Calculated properties

Within HSE06+D3(BJ), F2OTe in Pca21 is found to have a calculated lowest direct band-gap energy E_dir of 4.728 eV.

When LiBO2 (P21/c) is measured, the optical gap is 7.56 eV (vacuum-UV transmission cutoff). lithium metaborate (LiBO2) in Cc was studied in hybrid DFT (HSE06), where its calculated lowest direct band-gap energy E_dir equals 7.061 eV.

Within hybrid DFT (HSE06), AlI4Y in C2/m is found to have a calculated lowest direct band-gap energy E_dir of 1.197 eV.

Cd3Zn2Se2Te3 in Imm2 was studied in hybrid DFT (HSE06), where its calculated lowest direct band-gap energy E_dir equals 1.487 eV.

ScCuSSe in P3m1 was studied in HSE03, where its calculated lowest direct band-gap energy E_dir equals 2.145 eV.

Within hybrid DFT (HSE06), Ag2GeMgS4 in I-4 (using the MgAg2SnS4 cell parameters) is found to have a calculated lowest direct band-gap energy E_dir of 2.321 eV.

AsCl6Ga in R-3 was studied in DD-r2SCANH, where its calculated lowest direct band-gap energy E_dir equals 3.576 eV.

AlB6N4P3 in R3m (+3% biaxial strain in (0001), no Poisson relaxation) was studied in SCAN+rVV10, where its calculated lowest direct band-gap energy E_dir equals 0.852 eV.